Calculated properties

Mg5ZrPd3Zn3 in Imm2
functional: HSE
calculated energy gap: 0.0 eV

PbS2O3 in Pbca
functional: r²SCAN+rVV10
calculated energy gap: 4.0 eV

Ag4PdY in F-43m, #216
functional: GGA-PBEsol
calculated energy gap: 0.0 eV

AuCs3K2Sb2 in R-3m, #166, (0001) plane strained biaxially by +2.4%, remaining dimensions unchanged
functional: TASK
calculated energy gap: 2.5 eV

CoTa2O6 in P42/mnm
functional: BLYP
calculated energy gap: 0.7 eV
expt.: optical gap = 3.22 eV (taking the gap as direct, at an unstated temperature, by diffuse reflectance, on a powder)

ordered Mg0.5Zn0.5O in Cm, #8
functional: DD-r²SCANH
calculated energy gap: 5.1 eV
expt.: Mg0.5Zn0.5O (alloy, P63mc): band gap = 4.5 eV (film)

FeGaSn in F-43m, #216
functional: rSCAN
remark: not the ground state; doubtful
calculated energy gap: 0.0 eV

tetradymite-type Sb2Te2Se in R-3m
functional: HSE06+D3
calculated energy gap: 0.3 eV
expt.: band gap = 0.34 eV (296 K, optical transmission)

AsLiZn in P63mc, #186
functional: GGA-PBEsol
calculated energy gap: 0.6 eV
expt.: AsLiZn (F-43m): band gap = 1.51 eV (300 K, optical absorption edge)

C2HfSb2Sc3 in P3m1, #156
functional: mBEEF
calculated energy gap: 0.0 eV

InAlB2N4 in Pm, on the lattice of GaAlB2N4
functional: GW (G0W0@r²SCAN)
calculated energy gap: 4.2 eV

AsLiO4Zn in Pnma, #62
functional: r²SCAN
calculated energy gap: 3.4 eV

Ru2O3 in R-3c
functional: HSE
calculated energy gap: 0.6 eV

CaIn2P2 in R-3m, #166, in the unit cell of BaIn2P2
functional: HSE
calculated energy gap: 0.5 eV

C16H22O8 in P-1, #2, at 3 GPa
functional: HSE06+D3(BJ)
calculated energy gap: 3.8 eV

Ba2FeO5 in I4mm, spins parallel
functional: SOGGA
calculated energy gap: 0.0 eV

O7TeThW in P21/c, #14
functional: HSE
calculated energy gap: 4.6 eV

C3Ti2W2 in C2/m, #12
functional: r²SCAN
calculated energy gap: 0.0 eV

O12Pm6W in R-3, #148
functional: HSE
remark: 4f levels left out
calculated energy gap: 4.4 eV

ordered Sc0.625Ga0.375N in Immm, #71, in the unit cell of Sc5Al3N8
functional: DD-r²SCANH
calculated energy gap: 1.8 eV

Mo5N6 in P63/mcm, #193
functional: HSE
calculated energy gap: 0.0 eV

CuGaO3SSr2 in P4/nmm, #129
functional: GLLB-SC
calculated energy gap: 2.0 eV
expt.: band gap = 2.43 eV (powder, diffuse reflectance)

Sm3NbO4S3 in Pna21
functional: HSE
remark: 4f levels left out
calculated energy gap: 3.5 eV

Al2ErO6Y in Pmc21, #26
functional: HSE
remark: 4f levels left out
calculated energy gap: 7.5 eV